First-principles data

Experimentally, YPd2Sn (Fm-3m) has a volume of 18.81 Å³/atom (diffraction). cubic YPd2Sn (space group Fm-3m) was studied in r2SCAN, where its atomic volume equals 19 Å^3/atom.
Ba5AgZn2 (space group I4/mcm) was studied in r2SCAN, where its electric field gradient (EFG) V_zz at silver nuclei equals -7.85 ×10²¹ V/m², its asymmetry parameter η of the Ag EFG tensor equals 0.00, its electric field gradient (EFG) V_zz at zinc nuclei equals -3.43 ×10²¹ V/m², its asymmetry parameter η of the Zn EFG tensor equals 0.42, its modulus of the zinc nuclear quadrupole coupling e²Qq/h equals 10.1 MHz and its frequency of the uppermost Zn NQR line equals 2.94 MHz.